{"compound": "GeN₄H₁₀F₆", "space_group": "P2₁/c", "method": "r2SCAN+rVV10", "electric field gradient Vzz at Ge [×10²¹ V/m²]": 4.25, "EFG asymmetry parameter η at the Ge site": 0.05, "Ge quadrupolar coupling magnitude [MHz]": 20.1, "highest zero-field quadrupole resonance frequency of the Ge nuclei [MHz]": 3.36}
{"compound": "La₄MgIr", "space_group": "F4̄3m", "method": "r²SCAN", "minimum lanthanum–iridium bond distance d_min [Å]": 2.95, "shortest Mg–Mg distance [Å]": 3.17, "minimum lanthanum–magnesium bond distance d_min [Å]": 3.52}
{"compound": "Nb2AlC MAX phase", "space_group": "P63/mmc", "method": "revTPSS", "B0 [GPa]": 186, "experiment": "bulk modulus = 208 GPa (powder, synchrotron X-ray diffraction in diamond-anvil cell)"}
{"compound": "Tl₃CoCl₅", "space_group": "I4/mcm", "method": "r2SCAN+U+rVV10", "magnetization M [Bohr magnetons per atom]": 0.00}
{"compound": "Ti₂GeN", "space_group": "R3̄m", "system": "neutral nitrogen monovacancy, supercell of 28 atoms", "method": "r2SCAN+rVV10", "DOS within ~0.4 eV of EF [states/eV per atom]": 0.640}
{"compound": "InSbTe₃", "space_group": "P2₁/m", "method": "r2SCAN + SOC", "remark": "The undoped crystal's own electrons and holes change the coefficient by 10 μV/K or more up to 10²⁰ per cm³ at 300 K, up to 10²¹ at 600 K and up to 10²¹ at 900 K, and the second set's often at heavier doping and lower temperature too. Those values, of which some even have their sign reversed, hang on the overlap, and on giving electrons and holes the same relaxation time. r2SCAN can close a real gap. HSE06 gives these bands no gap", "thermopower S (undoped, T = 300 K) [μV/K]": 1, "thermopower S (undoped, T = 600 K) [μV/K]": -29, "thermopower S (undoped, T = 900 K) [μV/K]": -49}
{"compound": "P6/mmm ThNi2(10-11) on F-43m SiC(110)", "method": "r2SCAN+rVV10 with HSE06 band edges", "remark": "this method failed a lab check: a barrier's change between two metals on one substrate", "electron injection barrier [eV]": 0.649, "hole injection barrier [eV]": 1.58}
{"compound": "SrLaCuSe₃", "space_group": "P2₁/m", "method": "r2SCAN+rVV10", "hole effective mass along the b axis [m_0]": 0.42, "mh* (3° from c*) [m_0]": 40}
{"compound": "AgRuO₃", "space_group": "R3̄", "method": "r²SCAN", "average vibrational frequency of the silver atoms [cm⁻¹]": 88, "average vibrational frequency of the ruthenium atoms [cm⁻¹]": 242, "average vibrational frequency of the oxygen atoms [cm⁻¹]": 415}
{"compound": "Ba₂HgTe₃", "space_group": "Pnma", "system": "temperature: 300", "method": "Boltzmann equation in PET-MAD, on a structure that the potential relaxed and DFT didn't", "average phonon thermal conductivity at 300 K from Boltzmann transport with an ML potential [W/(m·K)]": 0.56, "lattice thermal conductivity (LTC) along the highest-LTC direction, MLFF-based BTE, 300 K [W/(m·K)]": 0.69, "lowest principal lattice thermal conductivity (LTC) at 300 K from a phonon BTE calculation with a machine learning potential (MLP) [W/(m·K)]": 0.43, "κL anisotropy (max/min) at 300 K from the phonon BTE with an ML potential": 1.61, "average lattice thermal conductivity without isotope scattering at 300 K from the Boltzmann transport equation with a machine-learned interatomic potential [W/(m·K)]": 0.56, "phonon ⟨Γ/ω⟩ at 300 K (MLIP, BTE) [%]": 3.98}
{"compound": "CoRuAsO₆", "space_group": "P3̄1c", "method": "r2SCAN+U shifted to the HSE06 gap", "theoretical absorption onset relative to the band gap [eV]": 0.11, "photon energy at which the direct absorption coefficient reaches 10 μm⁻¹ [eV]": 2.31, "absorption coefficient at 589 nm from direct transitions [per μm]": 4.6, "theoretical maximum power conversion efficiency of a 0.5 μm thick solar cell from direct absorption [%]": 21.8}
{"compound": "NbNiAl₂", "space_group": "Pmmn", "method": "GGA-PBEsol", "lowest zone-center optical phonon frequency (negative if imaginary) [cm⁻¹]": 95.78, "electron-phonon mass enhancement parameter λ": 0.448, "mean free path of electrons at 300 K [nm]": 2.704}